SrYAgTe2S in Cmcm was studied in HSE06 + SOC, where its intrinsic Saa(900 K) equals -20 μV/K, its b-axis Seebeck coefficient αb (undoped, T = 900 K) equals 194 μV/K and its intrinsic c-axis thermopower at 900 K equals -611 μV/K. GeSi7 in P-43m was studied in DD-r2SCANH with spin-orbit coupling, where its calculated bandgap energy equals 0.91 eV. ZnTe in P63mc (+1% biaxial strain in the (0001) plane) was studied in PET-OMat-S (machine-learned potential), where its V/N equals 30.0 Å3/atom. When unstrained ZnTe (F-43m) is measured, the volume is 28.22 Å³/atom (diffraction). quadruple perovskite SrCu3Ru4O12 was studied in the RPA on formation and cohesion (on r2SCAN's orbitals), where its RPA atomization energy per atom equals 4.53 eV atom⁻¹ and its RPA formation energy equals -1.17 eV atom⁻¹. Within r²SCAN, FePt6Ga in P4/mmm is found to have a free-carrier plasma frequency of 3.97 eV, a Fermi-surface rms average of vF of 3.64 ×10⁵ m/s, an interconnect figure of merit ρλ of 12.2 ×10⁻¹⁶ Ω m², a smallest principal plasma frequency of 3.61 eV, a largest intraband plasma frequency of 4.14 eV and a ρ × λ (best axis) of 11.2 ×10⁻¹⁶ Ω m². Within r2SCAN+U, Li2NiP4O12 in Cc is found to have a V/N of 12.8 Å3/atom. Within r²SCAN, Tb3Si2S8I in C2/c is found to have a minimum silicon–sulfur bond distance d_min of 2.11 angstrom, a minimum terbium–sulfur bond distance d_min of 2.84 angstrom and a minimum terbium–iodine bond distance d_min of 3.10 angstrom. Within r2SCAN+rVV10, Ba8GaN2 in C2/m is found to have a magnetic moment of 0.00 μB/atom. Within TM, Mg2PbCl6 in P-31m (+1.5% equibiaxial strain in (0001)) (remark: doubtful) is found to have a reciprocal of the direction-averaged inverse hole effective mass of 1.285 m_e. Zr2NiP in P21/m was studied in r²SCAN, where its absorptive part of the interband relative permittivity at 0.5 eV equals 66, its absorptive part of the interband relative permittivity at 0.75 eV equals 45, its absorptive part of the interband relative permittivity at 1 eV equals 28, its absorptive part of the interband relative permittivity at 1.25 eV equals 20, its absorptive part of the interband relative permittivity at 1.5 eV equals 18 and its absorptive part of the interband relative permittivity at 2 eV equals 15. Within r²SCAN, Sm11Ni4In9 in Cmmm is found to have a n(Sm 5d) per atom summed over filled states of 2.2, a centre of gravity of the occupied Sm 5d states with respect to the Fermi energy of -1.95 eV, a n(Ni 3d) per atom summed over filled states of 8.9, a centre of gravity of the occupied Ni 3d states with respect to the Fermi energy of -1.88 eV, a n(In 5s) per atom summed over filled states of 1.1 and a centre of gravity of the occupied In 5s states with respect to the Fermi energy of -5.75 eV. Li3CeU3Se8 in R-3m was studied in r2SCAN+rVV10, where its magnetic moment equals 0.60 μB/atom. Within r2SCAN+rVV10, Bi4In2S9 in P-3c1 (T/K = 300) is found to have a phononic part of the thermal conductivity of 1.3 W/mK, a lattice thermal conductivity without isotope scattering of 1.3 W/mK, a lattice thermal conductivity at a grain size of 100 nm of 1.1 W/mK, a lattice heat diffusivity of 0.84 mm²/s, a CV per unit volume of 1.53 MJ/(m³ K) and a heat-capacity-weighted relative anharmonic linewidth (% of phonon frequency) of 5.4. Within r2SCAN+rVV10, the cubic aluminum phosphide (110)/tetragonal zinc germanium arsenide (110) interface, coincidence cell 4 (remark: this method missed its lab check) is found to have a valence-band offset (AlP minus ZnGeAs2) of -1.17 eV and a conduction-band offset (AlP minus ZnGeAs2) of 0.12 eV. Within BEEF-vdW, ordered MoS0.5Se1.5 in C2/m (remark: doubtful: it includes the strain energy of another functional's geometry) is found to have a ΔHf of -0.45 eV atom⁻¹. TiNbCo4 in Pmma (superlattice period 2 + 2) was studied in PBEsol, where its V/N equals 12.0 Å3/atom.